At the r2SCAN level, the Y-Pd-Au compound Y2Pd5Au in No. 139 shows a real part of the relative permittivity at 633 nm of 13 and an imaginary part of the dielectric function at 633 nm of 27.
At the r2SCAN level, Sc3InS in Pnma shows a B_0 of 79 GPa.
At the r2SCAN level, the Hf-Zr-Ag compound HfZrAg in No. 107 shows a formation energy per atom of -0.10 eV per atom.
According to HSE06+SOC, holes in Ba5Se4S in No. 71 has a maximum S²σ/τ at 300 K of 9.9 ×10¹⁰ W/(m K² s), a maximum S²σ/τ at 600 K of 29 ×10¹⁰ W/(m K² s) and a maximum S²σ/τ at 900 K of 48 ×10¹⁰ W/(m K² s).
According to optB86b-vdW, orthorhombic SrPbO3 in Pnma has an a of 6.065 Å, a unit-cell parameter b of 8.390 Å and a lattice constant c of 5.897 Å. Experimentally, SrPbO3 (Pnma) has a = 5.955 Å (298 K, powder XRD, on the paper's own axes).
At the PET-MAD-S 1.6 (machine-learned potential) level, Pb3CdSSe3 in No. 8 shows a lowest zone-centre optic mode frequency (negative when imaginary) of 42.16 1/cm.
According to r2SCAN, Pt5AlP (platinum aluminum phosphide) in No. 123 has a ħω_p,a of 2.8 eV and a ħω_p,c of 3.5 eV.
According to r2SCAN+rVV10, TlCl2 in I41/a has a formation energy per atom of -1.04 eV per atom.
At the r2SCAN level, the La-Rh-Pd compound La2Rh2Pd in No. 71 shows a D(E) averaged from about 0.2 eV below to about 0.2 eV above E_F of 0.412 states/eV per atom.
At the r2SCAN level, NaBa2YTi4O12 in No. 13 shows an electron self-trapping energy of 0.84 eV, a self-trapped electron level depth of 1.98 eV and an E_CBM − E_level for an electron self-trapped on titanium of 1.98 eV.
At the r2SCAN+rVV10 level, Cs3Pm2AcTe6 (cesium promethium actinium telluride) in No. 12 shows an electron effective mass m_e* along the b direction of 0.44 m_0, an effective mass m_n* for electrons 4° away from the a axis of 0.45 m_0 and a conduction-band effective mass at 4° from the normal to the (001) plane of 0.64 m_0.
According to r2SCAN+rVV10 with dielectric-dependent hybrid r2SCAN band edges, I-42d CuInS2(103) on I-42d AgAlS2(103) (remark: not checked against measurements) has a valence band discontinuity ΔE_v (positive if higher in CuInS2) of 1.28 eV and a conduction band discontinuity ΔE_c (positive if higher in CuInS2) of -1.37 eV.
According to r2SCAN+rVV10 with HSE06 band edges, a niobium substitutional on zirconium (NbZr) in Zr3Sn2Se8 (zirconium tin selenide) in No. 12 (site 4h at 0 0.26 0.5, in the growth that favours it most) has a charge-state +1 formation energy (E_F at the VB maximum) of 0.12 eV, a charge-state 0 formation energy (E_F at the VB maximum) of 0.60 eV and a charge-state -1 formation energy (E_F at the VB maximum) of 1.31 eV.
At the HSE03 level, a neutral Cd vacancy (site 1 of 2) in CdO in P63mc (32-atom cell) shows a calculated largest E_g near the Fermi energy of 0.385 eV, a calculated HOMO-LUMO gap of 0.054 eV and a max. atomic spin moment m_s of 0.526 μ_B. Measurements on undoped CdO (Fm-3m) find an optical gap of 2.1 eV (mostly optical values, may exceed electronic gap).
At the r2SCAN+SOC level, PdPS in Pbcn (remark: The undoped crystal's own electrons and holes change the coefficient by 10 μV/K or more up to 10¹⁹ per cm³ at 900 K, and the second set's often at heavier doping and lower temperature too. Those values, of which some even have their sign reversed, hang on the gap, and on giving electrons and holes the same relaxation time. r2SCAN usually makes a gap too narrow. HSE06 gives these bands a gap of 1.80 eV) shows a n_i(600 K) of 2.4e+16 cm⁻³ and a n_i(900 K) of 1.2e+18 cm⁻³.
At the r2SCAN level, SrPtAs (strontium platinum arsenide) in No. 194 shows a DOS at the Fermi level (SOC included) of 0.64 per eV per atom.
At the r2SCAN level, Hf2SnPtSe8 (hafnium tin platinum selenide) in No. 156 (on the lattice of Hf2SnPtS8) shows a D(E) averaged from about 0.4 eV below to about 0.4 eV above E_F of 0.117 states/eV per atom.
According to vdW-DF-C09, Ba2CN2I2 in C2/m has a CBM effective mass of 0.88 m_0.
At the r2SCAN+rVV10 level, C24H27N3O8SZn in P1 shows a CBM effective mass of 9.10 m_0.
According to r2SCAN+SOC, the Nb-W-Mo compound Nb3WMo2 in No. 8 (remark: doubtful: it includes the strain energy of another functional's geometry) has a formation energy per atom of -0.10 eV per atom.
According to r2SCAN+U, CsCrP2O7 in P21/c (at 300 K) has a κ_L,a of 1.6 W m-1 K-1, a LTC along the b-axis of 1.6 W m-1 K-1 and a lattice thermal conductivity along [001] of 1.8 W m-1 K-1.
At the r2SCAN and r2SCAN+rVV10 level, Ba4OCl6 in No. 186 (remark: signs depend on the cell's orientation) shows an electronic term of the EO tensor element r13 of 0.05 pm/V, an electronic term of the EO tensor element r33 of -0.24 pm/V and an electronic term of the EO tensor element r51 of 0.05 pm/V.
According to r2SCAN, the Sc-Ni-Ga compound Sc6Ni5Ga in No. 65 has a Sc 3d partial density of states at the Fermi level per eV per Sc atom of 0.57, a Ni 3d partial density of states at the Fermi level per eV per Ni atom of 0.53, a Ga 4s partial density of states at the Fermi level per eV per Ga atom of 0.033 and a Ga 4p partial density of states at the Fermi level per eV per Ga atom of 0.62.
At the HSE06 level, HgCr2O4 (mercury chromium oxide) in No. 141 (-3% biaxial strain in the (100) plane) shows a calculated electronic band gap of 2.67 eV.